trigonal Mg3CdSeTe3 [P3m1, No. 156] was studied in r2SCAN, where its cell volume per atom equals 32 A^3/atom.
trigonal In2CuNi2 [P3m1, No. 156] was studied in PBEsol, where its cell volume per atom equals 16 A^3/atom.
tetragonal MnMg4Te5 [I-4, No. 82] was studied in r2SCAN+rVV10, where its avg. Bader vol. (Mg) equals 7.6 Å^3, its avg. Bader vol. (Mn) equals 17.4 Å^3 and its avg. Bader vol. (Te) equals 56.3 Å^3.
Within r2SCAN, ilmenite-type zinc tin trioxide (+2.25% shear, axes [11-20] and [0001]) is found to have an average nearest-neighbor distance of 2.031 Å, a shortest O–neighbor distance in the first coordination shell of 2.021 Å and a maximum first-shell bond length around oxygen of 2.335 Å.
spinel MnCo2S4 was studied in r2SCAN + spin-orbit coupling, where its orbital magnetic moment of manganese with spins along the a axis equals 0.005 μ_B.
KSb [P21/c] was studied in r2SCAN and r2SCAN+rVV10, where its static k value equals 10.
The vacancy-Mo pair (V(Se)–Mo(W)) in 2H-tungsten(IV) selenide was studied in r2SCAN, where its lowest total energy found for defects 4.14 Å apart minus that of the nearest pair in the 0 charge state equals -0.01 eV, its lowest total energy found for defects 4.81 Å apart minus that of the nearest pair in the 0 charge state equals -0.03 eV and its lowest total energy found for defects 5.28 Å apart minus that of the nearest pair in the 0 charge state equals -0.05 eV.
monoclinic C8H4Cu2IN5 [C2/c, No. 15] was studied in r2SCAN+rVV10 shifted to the HSE06 gap, where its refractive index at 589 nm nearly normal to the ab plane equals 2.10, its refractive index n_b at 589 nm equals 2.12 and its refractive index at 589 nm for light polarized at 5° to a equals 2.34.
triclinic PuAuO5 [P-1, No. 2] was studied in r2SCAN, where its Pu spin moment magnitude (with SOC) equals 1.11 μ_B.
orthorhombic RuCo3Y2Si2Ge2 [Pmm2, No. 25] (periodic 1/1 multilayer) was studied in PBEsol, where its formation enthalpy equals -0.8 eV atom⁻¹.
tetragonal Ga2ZnRhBa [P4/mmm, No. 123] was studied in r2SCAN, where its cell volume per atom equals 23 A^3/atom.
tetragonal AlZn4Ag3Sr2 [P-4m2, No. 115] was studied in r2SCAN, where its bare plasma frequency ω_pl equals 4.92 eV, its root mean square (RMS) electron velocity on the Fermi surface equals 6.11 ×10⁵ m/s, its electrical resistivity times electron MFP equals 13.9 ×10⁻¹⁶ Ω m², its minimum plasma frequency equals 3.94 eV, its largest principal plasma frequency equals 5.35 eV and its ρλ product along the best axis equals 11.6 ×10⁻¹⁶ Ω m².
cubic AlCr [Pm-3m, No. 221] was studied in r2SCAN, where its formation enthalpy equals -0.2 eV atom⁻¹.
a Co2Si(100) (Pnma)/CuI(110) (F-43m) stack was studied in r2SCAN+rVV10, where its shortest interatomic distance across the interface equals 2.34 Å and its dipole potential step across the interface equals -0.571 eV.
B2 rhodium aluminide [Pm-3m, No. 221] was studied in PBEsol+DMFT, where its highest long-lived on-site d-electron moment in the paramagnetic (PM) phase equals 0.009 μ_B, its largest instantaneous d-shell magnetic moment equals 1.120 μ_B and its QP mass enhancement equals 1.070.
The Mössbauer hyperfine parameters of 119Sn in orthorhombic Sn2PaLiS5 [Cmc2_1, No. 36] was studied in r2SCAN+rVV10, where its average Mössbauer isomer shift (IS) referenced to CaSnO3 or SnO2 equals 3.56 mm/s.
Within r2SCAN, cryolite-type ScNa3Cl6 is found to have an E_above_hull of 0.0 meV per atom, a cohesive energy (E_coh) of 3.75 eV atom⁻¹ and a crystallographic density D_x of 2.31 g/cc.
a (010)-oriented triclinic Ba3Te4O11 surface [P-1, No. 2] (terminated by Ba over O) was studied in r2SCAN, where its specific surface energy equals 0.4 J m⁻².
A neutral Pt vacancy (V(Pt)) (site 6 of 8) in monoclinic Pt8Co3Fe5 [Pm, No. 6] (supercell size: 32 atoms) was studied in PBEsol+DMFT, where its highest long-lived on-site d-electron moment in the paramagnetic (PM) phase equals 2.722 μ_B and its largest instantaneous d-shell magnetic moment equals 2.910 μ_B.
NpPd2Sb [Pnma] was studied in r2SCAN+rVV10, where its formation enthalpy equals -0.7 eV atom⁻¹.
Within HSE06 + spin-orbit coupling, the junction between Zn0.3125Cd0.6875S and Hg0.25Zn0.75S0.8125Se0.1875, pseudomorphic on GaAs(001) is found to have a band offset CBM(second layer) − CBM(first layer) of 0.038 eV, a band offset VBM(first layer) − VBM(second layer) of -0.368 eV, a theoretical bandgap of the first layer of 2.353 eV and a theoretical bandgap of the second layer of 2.022 eV.
ZnSe(110) (F-43m) on ScAlO3(100) (Pnma) was studied in r2SCAN+rVV10 with HSE06 band edges, where its band offset VBM(film) − VBM(substrate) equals 2.57 eV and its band offset CBM(film) − CBM(substrate) equals -1.63 eV.
Within r2SCAN, tetragonal Pt5MnMg4 [P4/mmm, No. 123] is found to have a Mn 3d PDOS per atom integrated over occupied states of 5.5, an E_F-referenced center of mass of the occupied Mn 3d partial DOS of -3.18 eV, a Pt 5d PDOS per atom integrated over occupied states of 9.3 and an E_F-referenced center of mass of the occupied Pt 5d partial DOS of -3.29 eV.
Within r2SCAN shifted to the HSE06 gap, Sc2ZnO4 spinel is found to have a long-wavelength refractive index of 1.95, an ε_∞ of 3.82, a 589 nm refractive index of 1.99, an Abbe number (ν_d) of 38, an energy at which direct absorption first reaches 1 per micrometre of 4.91 eV and a theoretical optical absorption onset relative to E_g of 0.02 eV.
Conduction electrons in β-mercury(II) chromate was studied in HSE06 + spin-orbit coupling, where its maximum S²σ/τ at room temperature equals 8.1 ×10¹⁰ W/(m K² s), its maximum S²σ/τ at 600 K equals 20 ×10¹⁰ W/(m K² s) and its maximum S²σ/τ at 900 K equals 33 ×10¹⁰ W/(m K² s).
Within SevenNet-0 (machine-learned potential), LaY4LuO9 [Cm] is found to have a shear modulus (VRH average) of 54.03 GPa, a VRH Young's modulus of 142.7 GPa, a Poisson's ratio from the Hill-averaged bulk and shear moduli of 0.320, a polycrystalline longitudinal sound velocity of 5.704 km s⁻¹, a transverse sound velocity v_t of the polycrystalline aggregate of 2.934 km s⁻¹ and a θ_D from the mean sound velocity of 402.6 K.
fluorite-type SiO2 [Fm-3m] was studied in r2SCAN+D3(BJ) (remark: doubtful: it includes the strain energy of another functional's geometry), where its formation enthalpy equals -1.7 eV atom⁻¹. Experimentally, SiO2 (α-quartz) has a formation enthalpy of -910.7 kJ/mol, or -3.146 eV/atom (298 K, assessed for consistency with phase equilibria).
Within r2SCAN with HSE06 band edges, Al substituting for Mg (Al(Mg)) in orthorhombic Mg2GeSiN4 [Pmn2_1, No. 31] is found to have a number of unpaired electrons in the +1 charge state of 0.00, a number of unpaired electrons in the 0 charge state of 1 and a number of unpaired electrons in the -1 charge state of 0.00.
Within HSE06 + spin-orbit coupling, hexagonal Ga4YLi [P-6m2, No. 187] is found to have a Seebeck coefficient S (undoped, DOS scattering, 300 K) of -2 μV K⁻¹, a Seebeck coefficient S (undoped, DOS scattering, 600 K) of 7 μV K⁻¹ and a Seebeck coefficient S (undoped, DOS scattering, 900 K) of 20 μV K⁻¹.
trigonal C8H5F3N2 [P3_2, No. 145] was studied in HSE06, where its theoretical E_g equals 4.2 eV.
KBiF6 [Ia-3] was studied in r2SCAN, where its cell volume per atom equals 17 A^3/atom. As measured, KBiF6 (Ia-3) has a volume of 17.27 Å³/atom (diffraction).
tetragonal ZnIr3Y2Ge4 [P-4m2, No. 115] was studied in r2SCAN, where its intensity reflection coefficient at 450 nm equals 38 %, its intensity reflection coefficient at 550 nm equals 45 %, its intensity reflection coefficient at 633 nm equals 55 % and its intensity reflection coefficient at 650 nm equals 57 %.